Computed values

La2Ni4CuSi3 [P-4m2] by DFT-r2SCAN => formation energy -0.6 eV per atom
Cs2CuMnBr6 [P4/nmm] by r2SCAN+U+rVV10 => formation energy -1.4 eV per atom
Sr<sub>2</sub>Ag<sub>2</sub>Sn<sub>3</sub> [Cmcm, No. 63] by DFT-r2SCAN => formation energy -0.5 eV per atom
NdPt [Cmcm, No. 63] by DFT-r2SCAN => formation energy -1.2 eV per atom; vs measured: NdPt (Pnma): formation enthalpy -1.082 eV/atom (direct synthesis calorimetry at 1477 K)
Pb<sub>4</sub>CdSeTe<sub>4</sub> [I4/mmm, No. 139] by WC => formation energy -0.4 eV per atom
Zr<sub>2</sub>Al<sub>3</sub> [Fdd2, No. 43] by BEEF-vdW => formation energy -0.5 eV per atom; vs measured: formation enthalpy -298 kJ/mol (orthorhombic Al3Zr2 type (oF40), 298 K, solution calorimetry in liquid Al)
La<sub>5</sub>In<sub>2</sub>Si [Pbam, No. 55] by DFT-r2SCAN => formation energy -0.6 eV per atom
MnGeO3 [Pbca] by DFT-PBE => formation energy -1.5 eV per atom
Sc<sub>2</sub>BiSe [R3m, No. 160] by DFT-r2SCAN => formation energy -1.3 eV per atom
CaCoNi [Imma, No. 74] by DFT-r2SCAN => formation energy 0.0 eV per atom
Hf<sub>2</sub>In<sub>5</sub> [P4/mbm, No. 127] by DFT-r2SCAN => formation energy -0.3 eV per atom
LiYNiF6 [P42nm] by r2SCAN+U => formation energy -3.4 eV per atom
EuZnCl<sub>4</sub> [I4<sub>1</sub>/a, No. 88] by r2SCAN+rVV10 => formation energy -2.1 eV per atom
InCr5S8 [P1] by DFT-r2SCAN => formation energy -1.0 eV per atom
CaLa2Se3 [P-3m1] by SevenNet-0 (machine-learned potential) => formation energy -2.0 eV per atom
TlYTe<sub>4</sub> [P4/nbm, No. 125] by DFT-r2SCAN => formation energy -0.8 eV per atom
Tl2SrNpS4 [P2/m] by r2SCAN+rVV10 => formation energy -1.5 eV per atom
GeZnSi2O6 [P3m1] by DFT-HSE06 (remark: doubtful: it includes the strain energy of another functional's geometry) => formation energy -1.5 eV per atom
Ce<sub>2</sub>SbBr<sub>2</sub> [P-3m1, No. 164] by r2SCAN+rVV10 => formation energy -1.7 eV per atom
MgGaF<sub>3</sub> [P4mm, No. 99] by DFT-r2SCAN => formation energy -2.9 eV per atom
Ag2CrSi [P4mm] by DFT-r2SCAN => formation energy -0.1 eV per atom
La3Bi2Sb [Immm] by r2SCAN+rVV10 => formation energy -1.4 eV per atom
Y<sub>3</sub>Fe<sub>7</sub>Ga<sub>2</sub> [R-3m, No. 166] by DFT-r2SCAN => formation energy -0.2 eV per atom
Y2MgNi2 [P4/mbm] by DFT-r2SCAN => formation energy -0.3 eV per atom
Ba<sub>2</sub>Ir<sub>2</sub>Ga [C2/c, No. 15] by DFT-r2SCAN => formation energy -0.4 eV per atom
GeTe [Pca2<sub>1</sub>, No. 29] by r2SCAN+D4 => formation energy 0.0 eV per atom; vs measured: GeTe (R3m): formation enthalpy -7.8 kcal/mol, or -0.169 eV/atom (298 K)
Li<sub>2</sub>TaO<sub>3</sub> [Immm, No. 71] by DFT-r2SCAN => formation energy -2.6 eV per atom
Mg<sub>2</sub>Fe<sub>3</sub>Ni<sub>9</sub>P<sub>7</sub> [P-6, No. 174] by DFT-r2SCAN => formation energy -0.5 eV per atom
rutile-type SiO<sub>2</sub> by r2SCAN+U => formation energy -3.0 eV per atom; vs measured: formation enthalpy -874.4 kJ/mol (stishovite, 298 K)
Na<sub>3</sub>Sc<sub>2</sub>PuSe<sub>6</sub> [C2/m, No. 12] by DFT-r2SCAN => formation energy -1.8 eV per atom
ReTi<sub>2</sub>S<sub>2</sub>Se<sub>4</sub> [P3m1, No. 156] by DFT (LDA) (remark: doubtful: it includes the strain energy of another functional's geometry) => formation energy -0.8 eV per atom
GdGaAl<sub>3</sub> [I4mm, No. 107] by DFT-PBEsol => formation energy -0.4 eV per atom